First-principles data

| crystal | space group | case | method | remark | result | experiment |
|---|---|---|---|---|---|---|
| α-tungsten monoboride | - | +1% biaxial strain in the (110) plane | MS1 | - | density of states within about 0.2 eV of the Fermi level 0.299 states/eV per atom | - |
| ZnAuSrSi2 (1 0 0) | I-4m2 | 4.3 Å film | r²SCAN | - | density of states within about 0.2 eV of the Fermi level 0.296 states/eV per atom | - |
| AuVNb2 | P4/mmm | - | HSE | - | density of states within about 0.2 eV of the Fermi level 0.686 states/eV per atom; mean Fermi velocity 4.676 10⁵ m/s | - |
| CuNiLaSi2 | P4/nmm | +1.5% biaxial strain in the (001) plane | MS-PBEl | - | density of states within about 0.2 eV of the Fermi level 0.395 states/eV per atom | - |
| LaMg2Ba | Fm-3m | - | v2-sregTM | - | density of states within about 0.2 eV of the Fermi level 1.100 states/eV per atom; mean Fermi velocity 3.180 10⁵ m/s | - |
| AgWTaTi | P4mm | on the lattice of TiTaWRu | r²SCAN | - | density of states within about 0.2 eV of the Fermi level 0.915 states/eV per atom; mean Fermi velocity 3.550 10⁵ m/s; Drude plasma energy (mean over directions) 4.988 eV; Drude plasma energy (in the basal plane) 4.756 eV; Drude plasma energy (along c) 5.423 eV; resistivity times mean free path, ρλ (mean over directions) 8.316 10⁻¹⁶ Ω m² | - |
| InHg2Y2 | P4/mbm | -4.5% biaxial strain in the (100) plane | MS-B86bl | - | density of states within about 0.2 eV of the Fermi level 0.662 states/eV per atom | - |
| Al2Ag2Sr | I4/mmm | - | HSE | - | density of states within about 0.2 eV of the Fermi level 0.404 states/eV per atom | - |
| WNb3 | Pm-3n | - | MN12-SX | - | density of states within about 0.2 eV of the Fermi level 0.939 states/eV per atom | - |
| Al4PdSi | R-3m | - | HSE | doubtful: the k-mesh, or the interpolation on it, may be too coarse | density of states within about 0.2 eV of the Fermi level 0.249 states/eV per atom | - |
| NiCuTe | P4/nmm | (001) surface, 5.8 Å film | HSE03 | - | density of states within about 0.2 eV of the Fermi level 0.513 states/eV per atom | - |
| TiNbAu | P4/nmm | +0.8% uniaxial strain along [100] | DFT-LDA | - | density of states within about 0.2 eV of the Fermi level 0.923 states/eV per atom | - |
| La3RhAu | - | (110) film, about 12 Å thick (on the ordered crystal's own axes), with Lu for the outermost La | HSE | - | density of states within about 0.2 eV of the Fermi level 0.815 states/eV per atom | - |
| AuBiF6 | Fm-3m | - | GGA-PBEsol | - | density of states within about 0.2 eV of the Fermi level 0.444 states/eV per atom | - |
| dinickel silicide (1 0 0) | P4/nmm | 11.9 Å film | DFT-LDA | - | density of states within about 0.2 eV of the Fermi level 0.383 states/eV per atom | - |
| AlTi2N | R3m | - | GGA-PBEsol | - | density of states within about 0.2 eV of the Fermi level 0.466 states/eV per atom; mean Fermi velocity 3.480 10⁵ m/s; Drude plasma energy (mean over directions) 3.715 eV; Drude plasma energy (in the basal plane) 4.089 eV; Drude plasma energy (along c) 2.823 eV; resistivity times mean free path, ρλ (mean over directions) 14.33 10⁻¹⁶ Ω m² | - |
| AgIrCaBaN | Imma | -1% biaxial strain in the (001) plane | HISS+SOC | - | density of states within about 0.2 eV of the Fermi level 0.396 states/eV per atom; energy relative to the unstrained cell 3.137 meV/atom; mean in-plane stress, positive in tension -2.179 GPa | - |
| AgCo2Ru | P3m1 | at 3 GPa | LAK | - | density of states within about 0.2 eV of the Fermi level 0.771 states/eV per atom; mean Fermi velocity 3.532 10⁵ m/s; spin polarisation near the Fermi level -48.13 %; largest spin moment on one atom 2.032 μB | - |
| Hf5N4 | I4/m | - | optB88-vdW | - | density of states within about 0.2 eV of the Fermi level 0.428 states/eV per atom | - |
| Ir2Sc4Cd | R-3m | - | GGA-PBEsol | - | density of states within about 0.2 eV of the Fermi level 0.697 states/eV per atom; shear modulus (Hill average) 33.11 GPa; Young's modulus (Hill average) 90.81 GPa; elastic constant C11 155.2 GPa; elastic constant C12 105.5 GPa; elastic constant C13 92.54 GPa | - |
| SnIn2Ni6Sb | Pmm2 | - | GGA-PBEsol | - | density of states within about 0.2 eV of the Fermi level 0.601 states/eV per atom | - |
| MnTiSb (1 0 0) | P4/nmm | 6.1 Å film | BLYP | doubtful | density of states within about 0.2 eV of the Fermi level 0.780 states/eV per atom; spin polarisation near the Fermi level -2.79 %; largest spin moment on one atom 1.954 μB | - |
| rhombohedral lanthanum ferrite | - | -1% uniaxial strain along [0001] | GGA-PBEsol | - | density of states within about 0.2 eV of the Fermi level 0.539 states/eV per atom; spin polarisation near the Fermi level -62.12 %; largest spin moment on one atom 2.480 μB | unstrained LaFeO3 (Pnma): ordered moment = 4 μB (for Fe, 290 K, neutron powder diffraction) |
| Pd6MnZr | P4/mmm | on the lattice of TaMnPd6 | OFR2 | - | density of states within about 0.2 eV of the Fermi level 0.570 states/eV per atom; spin polarisation near the Fermi level 0.22 %; largest spin moment on one atom 3.979 μB | - |
| TaWMo2P4 | Fmm2 | - | vdW-DF2 | - | density of states within about 0.2 eV of the Fermi level 0.474 states/eV per atom | - |
| rutile vanadium dioxide | - | - | GGA-PBEsol | - | density of states within about 0.2 eV of the Fermi level 0.503 states/eV per atom; spin polarisation near the Fermi level 82.88 %; largest spin moment on one atom 1.015 μB | - |
| TaW2Mo5 | I4/mmm | - | v2-sregTM | - | density of states within about 0.2 eV of the Fermi level 0.527 states/eV per atom | - |
| ZnMg3Cu4Ag | Fmm2 | - | r²SCAN+SOC | - | density of states within about 0.2 eV of the Fermi level 0.274 states/eV per atom | - |
| ZrScN | P-6m2 | - | DFT-LDA | - | density of states within about 0.2 eV of the Fermi level 0.359 states/eV per atom | - |
| RuCoAl | Cmcm | +1.6% biaxial strain in the (001) plane, other dimensions held | r²SCAN+rVV10 | - | density of states within about 0.2 eV of the Fermi level 0.620 states/eV per atom; spin polarisation near the Fermi level -45.48 %; largest spin moment on one atom 2.137 μB; energy relative to the unstrained cell 8.694 meV/atom; mean in-plane stress, positive in tension 6.596 GPa | - |
| HgP2 | P6_3/mmc | - | DFT-LDA | - | density of states within about 0.2 eV of the Fermi level 0.175 states/eV per atom | - |
| Pt4CrV | Pmmm | +1.5% uniaxial strain along [010] | AM05 | - | density of states within about 0.2 eV of the Fermi level 0.856 states/eV per atom; spin polarisation near the Fermi level 14.40 %; largest spin moment on one atom 1.612 μB | - |